## C28H30N4O14S2 [P-1]
r2SCAN+rVV10 results
energy above hull: 189 meV/atom
cohesive energy: 4.92 eV/atom
density: 1.62 g/cm³

## orthorhombic La-Pd compound LaPd [Cmcm]
r²SCAN results
field gradient Vzz (La): -2.97 ×10²¹ V/m²
field gradient's asymmetry (La): 0.77
quadrupole coupling size (La): 14.8 MHz
highest NQR line (La): 2.98 MHz

## CsTlSnBr6 [P312]
r2SCAN + spin-orbit coupling results
valence spin splitting: 76 meV
conduction spin splitting: 0.00 meV

## Ga2PaBr6 [R-3]
r2SCAN+rVV10 results
field gradient Vzz (Ga): 0.51 ×10²¹ V/m²
field gradient's asymmetry (Ga): 0.00
quadrupole coupling size (Ga): 2.11 MHz
highest NQR line (Ga): 1.06 MHz
field gradient Vzz (Br): -4.13 ×10²¹ V/m²
field gradient's asymmetry (Br): 0.84

## Ti3Mn2Fe [P4/mmm], +3% biaxial strain in the (001) plane, other dimensions held
r²SCAN results
remark: doubtful; without LO-TO splitting
highest zone-center phonon frequency: 255 cm⁻¹

## skutterudite EuRu₄Sb₁₂
HSE06 results
Debye temperature: 287 K
experiment: Debye temperature 262 K (filled skutterudite, single crystal, calorimetric, fitted together with an Einstein mode)

## ZrS3 [P21/m], Rh substituting for Zr, 1 in 8
rVV10 results
net spin moment of the cell: 1 μB
largest spin moment on one atom: 0.177 μB

## orthorhombic cerium neptunium oxide (CeNp₃O₈) [Cmmm]
r2SCAN+U results
magnetisation: 0.65 T

## F4̄3m BAs (110) on Cmcm Sr₂Ta₂O₇ (010)
r2SCAN+rVV10 with HSE06 band edges results
valence offset (film less substrate): 2.04 eV
conduction offset (film less substrate): -0.56 eV

## monoclinic hafnium cobalt arsenide (Hf₃Co₄As₄) [Pm]
r²SCAN results
resistivity times mean free path along worst axis: 72.9 ×10⁻¹⁶ Ω m²
spin polarisation of current: 36 %

## Fm3̄m Al (111)/P2/c MgWO₄ (010) junction
r2SCAN+rVV10 results
remark: this method failed a lab check: work of separation
work of separation: 0.539 J/m²

## HfCo4Sn6 [I-42m]
r²SCAN results
site moments (Co): 0.22 μB

## orthorhombic Sm(SeO₃)Cl [Pnma], at 300 K
r²SCAN results
median speed (heat carriers along the best direction): 2.3 km/s
median lifetime (heat carriers along the best direction): 4.9 ps

## Zr2CuGe [P21/m]
r²SCAN results
plasma frequency: 3.26 eV
rms Fermi velocity: 3.17 ×10⁵ m/s
resistivity times mean free path: 15.6 ×10⁻¹⁶ Ω m²
lowest plasma frequency: 2.26 eV
highest plasma frequency: 4.07 eV
resistivity times mean free path along best axis: 10.5 ×10⁻¹⁶ Ω m²

## hexagonal CrN (chromium nitride) [P6₃/mmc]
r²SCAN results
calculated band gap: 1.25 eV

## tetragonal Hf-Fe-Pd compound HfFe₂Pd₉ [P4/mmm]
PBEsol+DMFT results
largest lasting moment of a d shell in the paramagnet: 3.013 μB
largest instantaneous moment of a d shell: 3.121 μB

## tetragonal Ba-Ti-Ir compound BaTi₂Ir₂ [I4/mmm]
r²SCAN results
volume: 21.3 Å³ per atom

## hexagonal magnesium iridium zinc silicide (MgIrZnSi) [P6̄m2], 193Ir nuclear gamma resonance (NGR) spectrum
r²SCAN results
mean isomer shift against Ir metal: 0.69 mm/s

## orthorhombic strontium lanthanum gallium oxide (SrLaGa₃O₇) [Cmm2], at 300 K
r²SCAN results
lattice thermal conductivity within one 100 nm grain (a): 1.5 W/(m K)
lattice thermal conductivity within one 100 nm grain (b): 1.4 W/(m K)
lattice thermal conductivity within one 100 nm grain (c): 1.2 W/(m K)

## amorphous Sn70In30 oxide
r2SCAN+rVV10 results
remark: a learned potential made the glass
density: 6.598 g/cm³
Young's modulus: 122.315 GPa
mean coordination of the cations: 5.758
mean bond length: 2.090 Å
formation energy: -1.746 eV/atom

## trigonal sodium manganese vanadium chloride (NaMnVCl₆) [P3̄1c]
r2SCAN+U results
Curie temperature: 10 K
mean field temperature: 20 K
Curie Weiss temperature: 14 K
magnon bandwidth: 7.4 meV
spin wave stiffness: 5.4 meV Å²
exchange stiffness: 0.07 pJ/m

## tetragonal HfSiO₄ (hafnium silicate) [I4₁/amd], fluorine-nitrogen pair (F_O–N_O)
HSE06 results
remark: F_O–N_O(+5) may not be converged; the host may rearrange around F_O–N_O(+5)
transition level above valence band (+5/+3): 0.48 eV
transition level below conduction band (+5/+3): 6.76 eV

## monoclinic Ba₂TeSe₅ [Cm], electrons in the conduction band
r2SCAN + spin-orbit coupling results
remark: The undoped crystal's own electrons and holes change the coefficient by 10 μV/K or more up to 10¹⁸ per cm³ at 600 K and up to 10¹⁹ at 900 K, and the second set's often at heavier doping and lower temperature too. Those values hang on the gap, and on giving electrons and holes the same relaxation time. r2SCAN usually makes a gap too narrow. HSE06 gives these bands a gap of 0.99 eV
Seebeck coefficient at 300 K (doping 1e+18 per cm³): -407 μV/K
Seebeck coefficient at 300 K (doping 1e+19 per cm³): -218 μV/K
Seebeck coefficient at 300 K (doping 1e+20 per cm³): -90 μV/K
Seebeck coefficient at 300 K (doping 1e+21 per cm³): -55 μV/K

## monoclinic Y₄As₂PTe [P2/m]
r2SCAN+rVV10 results
absorption of a small sphere in water (400 to 700 nm): 9.9 μm²/μm³
absorption of a small sphere in water (700 to 1350 nm): 11 μm²/μm³

## tetragonal CsK₂AsS₄ [I4̄2m]
r2SCAN+rVV10 results
energy above hull: 69 meV/atom
cohesive energy: 3.25 eV/atom
density: 2.63 g/cm³

## monoclinic C₆H₆O₄ [P2₁], at 1 GPa
HSE06+D3 results
volume: 8.9 Å³ per atom
experiment: C6H6O4 (P21) at ambient pressure: volume 9.73 Å³/atom (173 K, diffraction)

## monoclinic potassium arsenide (KAs₂) [C2/m]
HSE06 results
calculated band gap: 1.10 eV

## CsSiI3 [R3m]
r2SCAN+rVV10 results
net magnetic moment: 0.00 μB per atom

## BaMnSiSe4 [P21/m]
r2SCAN+rVV10 results
isochoric specific heat at 298 K: 0.304 J/(g K)

## orthorhombic U₂O(PO₄)₂ (diuranium oxide phosphate) [Cmce]
r2SCAN+U results
formation energy: -3.12 eV per atom

## mullite-type Bi₂Al₄O₉, antisite bismuth on the aluminum sublattice, site 4e at 0 0 0.26
HSE06 results
remark: further charges may be stable
transition level above valence band (+2/0): 1.96 eV
transition level below conduction band (+2/0): 2.14 eV
transition level above valence band (0/-1): 3.36 eV
transition level below conduction band (0/-1): 0.73 eV
transition level above valence band (-1/-2): 3.86 eV
transition level below conduction band (-1/-2): 0.24 eV

## Pr4C2Cl5 [Immm]
r²SCAN results
resistivity at 300 K (a): 57 μΩ cm
resistivity at 300 K (b): 600 μΩ cm
resistivity at 300 K (c): 2200 μΩ cm